{"compound": "α-iron(III) oxide", "system": "at 2.5 GPa", "method": "HSE12s", "remark": "doubtful: the result may owe much to the strain of another method's geometry", "largest spin moment on one atom [μB]": 1.033, "experimental value": "Fe2O3 (hematite, R-3c) at ambient pressure: ordered moment = 4.9 μB (for Fe, bulk)"}
{"compound": "monoclinic strontium iron niobate", "space_group": "C2/m, No. 12", "system": "+2.4% uniaxial strain along [010]", "method": "MS-PBEl", "remark": "not the ground state", "largest spin moment on one atom [μB]": 0.991}
{"compound": "cubic Cs2KMoBr6", "space_group": "Fm-3m, No. 225", "system": "on the lattice of Cs2KMoCl6", "method": "DD-r2SCANH", "largest spin moment on one atom [μB]": 2.384}
{"compound": "RaMnWO6", "space_group": "P312", "system": "at 6 GPa", "method": "HSE12s", "largest spin moment on one atom [μB]": 3.048}
{"compound": "Mn2RhGa", "space_group": "F-43m", "method": "DFT (PBEsol)", "remark": "not the ground state", "largest spin moment on one atom [μB]": 3.164}
{"compound": "cubic sodium uranate(V)", "space_group": "Pm-3m, No. 221", "method": "DFT (LDA)", "largest spin moment on one atom [μB]": 0.925, "experimental value": "NaUO3 (Pnma): ordered moment = 0.2 μB (for U, low-temperature neutron powder diffraction)"}
{"compound": "orthorhombic HfW2VO8", "space_group": "C222, No. 21", "system": "on the lattice of HfTi2VO8", "method": "hybrid DFT (HSE06)", "largest spin moment on one atom [μB]": 2.280}
{"compound": "Mn4SnSb3", "space_group": "P-6m2", "system": "spins parallel", "method": "DFT (PBEsol)", "largest spin moment on one atom [μB]": 2.836, "density of states within about 0.4 eV of the Fermi level [states/eV per atom]": 0.807, "spin polarisation near the Fermi level [%]": -34.17}
{"compound": "trigonal Pu2O2Te", "space_group": "P-3m1, No. 164", "method": "PBEsol+U+SOC", "largest spin moment on one atom [μB]": 4.719, "largest orbital moment on one atom, in size [μB]": 3.482}
{"compound": "orthorhombic LaBiFe2O6", "space_group": "Pmn2_1, No. 31", "method": "DFT (r2SCAN)", "largest spin moment on one atom [μB]": 4.140}
{"compound": "DyYV2O8", "space_group": "I-4m2", "method": "DFT (r2SCAN)", "largest spin moment on one atom [μB]": 4.860, "energy of mixing from YVO4 and DyVO4 in the I41/amd structure [meV/atom]": 0.038}
{"compound": "trigonal SrIrRhO6", "space_group": "P-31c, No. 163", "method": "hybrid DFT (HSE06)", "remark": "doubtful", "largest spin moment on one atom [μB]": 1.470}
{"compound": "NiTiO3", "space_group": "R3c", "method": "DFT (PBEsol)", "remark": "not the ground state", "largest spin moment on one atom [μB]": 1.510, "experimental value": "NiTiO3 (R-3): ordered moment = 2.25 μB (powder, for Ni, neutron diffraction)"}
{"compound": "YScCuS2Te2O14", "space_group": "P1", "method": "DFT (r2SCAN)", "largest spin moment on one atom [μB]": 0.674}
{"compound": "C6H23N3NiO7Se", "space_group": "P-1", "system": "on the lattice of C6H23N3NiO7S", "method": "r2SCAN+rVV10", "largest spin moment on one atom [μB]": 1.638}
{"compound": "triclinic Hg2MnZnS2Se2", "space_group": "P1, No. 1", "system": "+3% biaxial strain in the (001) plane", "method": "DFT (LDA)", "largest spin moment on one atom [μB]": 4.603}